Computed values

- Rh2IrAl [I4/mmm]: r²SCAN volume 14 Å^3/atom
- Y2Ni6AlTl3 [C2/m]: GGA-PBEsol volume 17 Å^3/atom
- ordered Hf3In0.5Ga0.5 [P4/mmm]: r²SCAN volume 21 Å^3/atom
- CsRbNbCl4Br2 [I-4m2], -3% uniaxial strain along [001]: r²SCAN volume 31 Å^3/atom
- ordered AlSe0.5S0.5 [P-6m2]: LDA volume 22 Å^3/atom
- Rb2PdSSe [Cm]: HSE06 volume 28 Å^3/atom
- ScTaCo4Ga2 [P-6m2]: HSE06 (remark: doubtful) volume 15 Å^3/atom
- YZr2N3 [I4/mmm]: GGA-PBEsol volume 13 Å^3/atom
- B19 TiPt [Pmma]: r²SCAN volume 15 Å^3/atom; vs observed: TiPt (Pm-3m): volume = 16.26 Å³/atom (diffraction)
- Cs2CdFe3F12 [C2/m]: r2SCAN+U volume 17 Å^3/atom
- HfNiPd2 [P4/mmm]: r²SCAN volume 15 Å^3/atom
- C14H19NO4S [P2_1]: r2SCAN+rVV10 volume 9 Å^3/atom
- Nb2Ni3RhAl6 [I4mm], under 5 GPa: r2SCAN+rVV10 volume 13 Å^3/atom
- CuGaIBr3 [P1]: r2SCAN+rVV10 volume 30 Å^3/atom
- Ru2C [Pnnm]: OFR2 volume 11 Å^3/atom
- Tl-2212 [I4/mmm]: r²SCAN volume 15 Å^3/atom; vs observed: volume = 14.52 Å³/atom (diffraction)
- Ca6MgIn5 [Cmmm]: r²SCAN volume 29 Å^3/atom
- ordered Ba0.5Sr0.5CuP [P-3m1]: r²SCAN volume 22 Å^3/atom
- Fe3Rh4Si [I4/mmm]: r²SCAN volume 13 Å^3/atom
- Hf2PtSe3Te3 [Cm]: rVV10 volume 28 Å^3/atom
- LiZn2ScS4 [P-3m1]: r²SCAN volume 19 Å^3/atom
- HgPb3Se3Te [R3m], at 8 GPa: B1WC volume 24 Å^3/atom
- PbInO2 [R-3m]: r²SCAN volume 17 Å^3/atom
- SrIrGe3 [I4mm]: MACE-MPA-0 (machine-learned potential) volume 21 Å^3/atom